{"compound": "Fm-3m Pt(110) on I-43m Pd16S7(110)", "method": "r²SCAN+rVV10", "shortest interfacial contact distance [Å]": 2.29}
{"compound": "triclinic Mo2Ag2O7", "system": "substitutional Cl on the O site (Cl_O), 2i site at (0.17, 0.05, 0.67)", "method": "r²SCAN with HSE06 band edges", "emission FWHM at room temperature for hole capture in charge state 0 [eV]": 0.53}
{"compound": "GdCu2O4", "space_group": "C2/c", "method": "r2SCAN", "elastic stiffness constant C11 [GPa]": 231, "elastic stiffness constant C12 [GPa]": 118, "elastic stiffness constant C13 [GPa]": 125, "elastic stiffness constant C22 [GPa]": 397, "elastic stiffness constant C23 [GPa]": 125, "elastic stiffness constant C33 [GPa]": 222}
{"compound": "PuCa2O4", "space_group": "Pbam, orthorhombic", "method": "r²SCAN+U", "ΔE_hull [meV/atom]": 40, "volumetric mass density [g cm⁻³]": 6.43}
{"compound": "Pt5Pd5Sr2", "space_group": "Pmmm, orthorhombic", "method": "r2SCAN", "E_form [eV per atom]": -0.5}
{"compound": "Mn3Ni2O8", "space_group": "C2/m, monoclinic", "system": "temp. 300 K", "method": "r²SCAN+U", "intragrain lattice thermal conductivity along a for a grain size of 100 nm [W/mK]": 7.1, "κ_L along b in a single 100 nm grain [W/mK]": 16, "κ_L along c in a single 100 nm grain [W/mK]": 16}
{"compound": "Fe5ZrSi3", "space_group": "P4/mmm, tetragonal", "method": "r2SCAN", "G [GPa]": 79.5, "Young's modulus (Y) [GPa]": 206, "Poisson ratio": 0.29, "volumetric mass density [g cm⁻³]": 6.45, "hydrostatic bulk modulus [GPa]": 166, "universal anisotropy index A^U": 1.9}
{"compound": "BiYO3", "space_group": "C2/c, monoclinic", "method": "r2SCAN", "non-SOC r2SCAN band gap [eV]": 3.52, "measured": "BiYO3 (defective fluorite-type cubic, Fm-3m): smallest direct gap = 3.6 eV (film, spectroscopic ellipsometry and optical transmission)"}
{"compound": "monoclinic Ga2O3", "system": "substitutional Ca on the Ga site paired with a vacant Ga site (Ca_Ga–Va_Ga)", "method": "HSE06", "remark": "Ca_Ga–v_Ga(-3) may not be converged; Ca_Ga–v_Ga can rearrange into a lower defect", "trap level E_t − E_v (−1/−3) [eV]": 2.46, "trap depth E_c − E_t (−1/−3) [eV]": 1.73}
{"compound": "ZrHfSi", "space_group": "I4/mcm", "system": "random alloy", "method": "r2SCAN", "mixing energy per atom (ΔE_mix) [meV/atom]": 3.2, "mixing enthalpy interaction parameter [eV per shared site]": 0.019, "volumetric mass density [g cm⁻³]": 8.69, "relative volume of mixing ΔV_mix/V_Vegard [%]": 0.0}
{"compound": "Rb5Sb2Br2", "space_group": "Cmce, orthorhombic", "method": "r²SCAN+rVV10", "Br quadrupolar coupling magnitude [MHz]": 4.24, "maximum bromine nuclear quadrupole resonance (NQR) frequency [MHz]": 2.20}
{"compound": "InAu2", "space_group": "P63/mmc, hexagonal", "method": "LDA", "atomic volume [Å^3/atom]": 18}
{"compound": "Tl3In2Br5", "space_group": "C2/m", "method": "r²SCAN+rVV10", "In–Br nearest-neighbor distance [Å]": 3.28, "Tl–Br nearest-neighbor distance [Å]": 3.30}
{"compound": "ZrHfSeS5", "space_group": "Pm, monoclinic", "method": "r²SCAN + SOC", "remark": "The undoped crystal's own electrons and holes change the coefficient by 10 μV/K or more up to 10¹⁸ per cm³ at 900 K, and the second set's often at heavier doping and lower temperature too. Those values hang on the gap, and on giving electrons and holes the same relaxation time. r2SCAN usually makes a gap too narrow. HSE06 gives these bands a gap of 1.76 eV", "intrinsic electrical conductivity divided by the relaxation time at 600 K [×10¹⁸ per Ω m s]": 6.9e-05, "intrinsic electrical conductivity divided by the relaxation time at 900 K [×10¹⁸ per Ω m s]": 0.0075}
{"compound": "amorphous germanium-arsenic-tellurium (34 at.% Ge, 28 at.% As and 38 at.% Te)", "method": "r²SCAN+rVV10", "remark": "a learned potential made the glass", "specific mass [g cm⁻³]": 5.25}
{"compound": "BiCdSrBaAs", "space_group": "Cmc21, orthorhombic", "method": "r²SCAN+rVV10", "m_e* [m0]": 0.13}
{"compound": "Ga5OsRu2Co4", "space_group": "P4/mmm, tetragonal", "method": "r2SCAN", "G [GPa]": 109, "Young's modulus (Y) [GPa]": 280}
{"compound": "ordered Ge0.125Si0.875O2", "space_group": "P3121, trigonal", "system": "mobile holes (h⁺)", "method": "r²SCAN + SOC", "remark": "The holes are so heavy that they may hop rather than move in bands, which the calculation assumes", "maximum power factor per unit relaxation time (PF/τ) at room temperature [×10¹⁰ W/(m K² s)]": 3.9, "maximum power factor per unit relaxation time (PF/τ) at 600 K [×10¹⁰ W/(m K² s)]": 6.2, "maximum power factor per unit relaxation time (PF/τ) at 900 K [×10¹⁰ W/(m K² s)]": 7.1}
{"compound": "TlYCl6", "space_group": "R-3", "method": "r²SCAN+rVV10", "Tl–Cl nearest-neighbor distance [Å]": 2.60, "Y–Cl nearest-neighbor distance [Å]": 2.65}
{"compound": "VCr2Tl2Se6", "space_group": "C2/m, monoclinic", "method": "r2SCAN", "V_zz(Tl) [×10²¹ V/m²]": -11.8, "thallium electric field gradient (EFG) asymmetry parameter": 0.06, "V_zz(Cr) [×10²¹ V/m²]": 0.56, "chromium electric field gradient (EFG) asymmetry parameter": 0.77, "Cr quadrupolar coupling magnitude [MHz]": 2.02, "maximum chromium nuclear quadrupole resonance (NQR) frequency [MHz]": 1.11}
{"compound": "Ga2TaO4", "space_group": "Imma, orthorhombic", "method": "PBEsol", "density of states N(E) averaged over approximately E_F ± 0.4 eV [states/eV per atom]": 0.212}
{"compound": "KCuCO3F", "space_group": "Pmc21, orthorhombic", "method": "r2SCAN", "G [GPa]": 24, "Young's modulus (Y) [GPa]": 63}
{"compound": "P63/m Nb3Te4(10-10) on Pnma CaTiO3(100)", "method": "r²SCAN+rVV10 with HSE06 band edges", "remark": "this method failed a lab check: a barrier's change between two metals on one substrate", "φ_Bn [eV]": 0.26, "φ_Bp [eV]": 3.66}
{"compound": "epitaxial SrZrO3 grown on Ge(001), with 0 added O atoms", "method": "r²SCAN+rVV10", "remark": "not checked against measurements", "out-of-plane ε_∞ of the film": 4.34}